DFT results

Ce7Ir3 in P63mc
functional: r2SCAN
shortest Ce–Ir distance: 2.84 Å

B3Ca5FO9 in Cm
functional: PBE0
ΔEf: -3.11 eV per atom

Fe3Ge2Mn3 in P-6m2
functional: r2SCAN
net magnetization: 1.33 μB/atom

Ti3CoTe in P21/m
functional: r2SCAN
shortest Ti–Co distance: 2.20 Å
shortest Ti–Te distance: 2.77 Å

SrAg2SiS4 in I222
functional: r2SCAN
maximum phonon frequency: 537 1/cm
frequency of the highest longitudinal optical (LO) mode at the Γ point: 537 1/cm
mean phonon frequency: 197 1/cm
Debye temperature from the first moment of the phonon density of states: 378 K
largest gap in the vibrational density of states (VDOS): 97 1/cm
ZPE: 36.6 meV/atom

Na2Ag2CuCl6 in C2/m
functional: r2SCAN
energy above the hull (EAH): 32 meV/atom
cohesive energy (E_coh): 2.95 eV per atom
crystal density: 3.65 g/cm³

BaGe2P2 in P42mc, T = 300 K
functional: r2SCAN
Λ_median of heat-carrying phonons: 69 nm
median vg of heat-carrying phonons: 2.6 km s⁻¹
κ-weighted median phonon relaxation time: 28 ps

BaIn3Ir in I4mm
functional: r2SCAN
unscreened intraband plasma energy: 4.46 eV
lowest of the three principal unscreened plasma energies: 3.84 eV
energy of the lowest plasmon mode: 10.99 eV
Q_LSP (−ε′/ε″) at 633 nm: 0.65
solar absorptance of an opaque sample: 39 %
daylight transmission at 10 nm thickness: 41 %

ordered In0.75Al0.25Sb0.75As0.25 in Cm, uniaxial strain ε = -1% along [100]
functional: PBEsol
minimum optical phonon frequency ω_min at the Γ point (imaginary modes negative): 42.41 1/cm

stannite Ag2CdGeSe4
functional: the RPA on formation and cohesion (on r²SCAN's orbitals)
RPA cohesive energy: 2.83 eV per atom
formation energy E_f at the RPA level: -0.35 eV per atom

InO6PtSr2 in P21/c
functional: r2SCAN
square root of the per-axis mean-square displacement (MSD) of Sr at 0 K: 0.041 Å
square root of the per-axis mean-square displacement (MSD) of Pt at 0 K: 0.025 Å
square root of the per-axis mean-square displacement (MSD) of In at 0 K: 0.032 Å
square root of the per-axis mean-square displacement (MSD) of O at 0 K: 0.060 Å

Ag2CuSc in I-4m2
functional: r2SCAN
unscreened intraband plasma energy: 4.83 eV
lowest of the three principal unscreened plasma energies: 3.65 eV
energy of the lowest plasmon mode: 10.11 eV
Q_LSP (−ε′/ε″) at 633 nm: 0.27
solar absorptance of an opaque sample: 41 %
daylight transmission at 10 nm thickness: 42 %

NiPt2S4 in Fd-3m
functional: HSE06
computed energy band gap: 0.51 eV

BIr2Mg2 in Immm
functional: r2SCAN
energy released on reaction with solid magnesium: 0.08 eV per Mg atom
first-step mass gain due to Mg uptake: 42.2 %

TaW3 in P2/m
functional: r2SCAN
relative increase in electrical resistivity with temperature at room temperature: 0.37 % per K
specific electrical resistance at 77 K: 0.62 micro-ohm cm
300 K resistivity of a 8 nm line along the most conductive of the three axes: 12 micro-ohm cm
current-weighted carrier mean free path ℓ (300 K): 27 nm
Drude relaxation time at room temperature: 27 fs
electron thermal conductivity ke at room temperature (WF law): 160 W m-1 K-1

alpha-CF4, under an applied pressure of 8 GPa
functional: PET-OMAD-S+D3(BJ) (machine-learned potential)
average volume per atom: 9.3 Å³ per atom
measured: CF4 (C2/c) at ambient pressure: volume 13.28 Å³/atom (diffraction)